First-principles data

We ran r2SCAN with HSE06 band edges on niobium substituting for titanium in tetragonal Mg₂TiO₄ (P4₁22) and found that its emission width at 300 K (hole capture at charge 0) is 0.69 eV.
We ran r²SCAN on orthorhombic CaCu₆Ga₆ (Immm) and found that its states at the Fermi level per eV per atom of its element (Ca 3d) is 0.49, its states at the Fermi level per eV per atom of its element (Cu 3d) is 0.11, its states at the Fermi level per eV per atom of its element (Ga 4s) is 0.054 and its states at the Fermi level per eV per atom of its element (Ga 4p) is 0.31.
We ran r2SCAN with HSE06 band edges on sodium substituting for gallium in β-Ga₂O₃ (C2/m) (4i site at (0.34, 0, 0.19), under the growth conditions most favorable for the defect) (remark: further charges may be stable) and found that its formation energy with Fermi level in mid gap is 3.15 eV.
When CuZn5 (P-62m) is calculated with r²SCAN, the bulk modulus is 109 GPa.
When In7Ga4 (P-6m2) is calculated with r²SCAN, the states at the Fermi level is 0.40 per eV per atom.
When melt-quenched amorphous Al₀.₄₉Y₀.₂₉Hf₀.₂₂Ox is calculated with r2SCAN+rVV10 (remark: a learned potential made the glass), the Cahill-Pohl minimum thermal conductivity at 300 K is 1.1 W/(m K), the Cahill-Pohl minimum thermal conductivity at high temperature is 1.2 W/(m K), the longitudinal speed of sound is 5.71 km/s and the transverse speed of sound is 3.11 km/s.
When cubic Ag₂ZrTeO₆ (Fm3̄m) is calculated with r2SCAN shifted to the HSE06 gap, the onset of direct absorption at 10 per μm is 5.12 eV, the direct absorption at 589 nm is 0.00 per μm and the efficiency of an ideal solar cell 0.5 μm thick by direct absorption is 0.0 %.
When monoclinic Ca₅Sc₂O₈ (C2/m) is calculated with HSE06, the calculated least direct gap is 5.56 eV.
When rhombohedral BaPd₂Ga (R3̄m) (-0.5% (0001) biaxial strain) is calculated with TASK, the density of states within about 0.2 eV of the Fermi level is 0.417 states/eV per atom and the mean Fermi velocity is 6.009 10⁵ m/s.
We ran HSE06 on rhombohedral Na₂GeTeO₆ (R3̄) (same cell size and shape as Na₂TiTeO₆) and found that its mean distance to the nearest neighbour is 2.007 Å and its mean distance from the Ge site to its 6 nearest neighbours is 1.926 Å.
When tetragonal GaVO₄ (I4̄) is calculated with LDA, the electron effective mass is 2.60 electron masses.
We ran HSE06 on the tetragonal SrRuSn₃(100) surface (I4mm) (t_film = 7.2 Å) and found that its calculated band gap is 0.00 eV.
We ran r²SCAN on triclinic La₃Y₁₃O₂₄ (P1) and found that its distance to the next valence band is 0.01 eV.
We ran r²SCAN on orthorhombic CaNi₄Ir (Cmmm) and found that its interband ε2 (0.5 eV) is 80, its interband ε2 (0.75 eV) is 62, its interband ε2 (1 eV) is 43, its interband ε2 (1.25 eV) is 34, its interband ε2 (1.5 eV) is 30 and its interband ε2 (2 eV) is 26.
As measured, unstrained MnGe (cubic B20 (FeSi type), P213) has a saturation moment per atom of 1 μB (ceramic, high-field magnetisation). We ran HSE06 on B20-type MnGe (+1% (111) biaxial strain) and found that its magnetic moment is 1.42 μB per atom.
When orthorhombic Nb₁₆CuPt (Cmmm) (+2.4% (010) biaxial strain) is calculated with BEEF-vdW, the density of states within about 0.4 eV of the Fermi level is 1.027 states/eV per atom.
We ran r²SCAN on monoclinic Li₄CrU₃S₈ (C2/m) and found that its calculated band gap with spin-orbit coupling is 0.00 eV.
When BaEu2PtO5 (P-4b2) is calculated with r²SCAN, the magnetic moment is 1.33 μB per atom.
We ran r²SCAN on monoclinic Sc₂ZrN₃ (C2/m) and found that its density is 5.33 g/cm³, its energy above competing phases is 1 meV/atom, its cohesive energy is 6.82 eV/atom and its states at Fermi level is 0.19 per eV per atom.
We ran r²SCAN on the (100) surface of eta-Ta2N3 (Pnma) (ending in N over Ta and N) and found that its tensile surface stress averaged over directions is -1.0 N/m.
When triclinic V₄O₅F₇ (P1) is calculated with r2SCAN+U (remark: the magnetic order is undecided), the magnetic moment is 0.19 μB per atom.
When tetragonal V₄CrPt₅ (P4/mmm) is calculated with r²SCAN, the shear modulus is 134 GPa, the Young's modulus is 333 GPa, the Poisson ratio is 0.24, the density is 14.4 g/cm³, the hydrostatic bulk modulus is 217 GPa and the universal anisotropy index is 0.80.
When In2Al4O9 (P-3c1) is calculated with r²SCAN, the volume is 9.8 Å³ per atom.
We ran r²SCAN on LaMn4Al8 (I4/mmm) (remark: without LO-TO splitting) and found that its highest zone-center phonon is 357 cm⁻¹.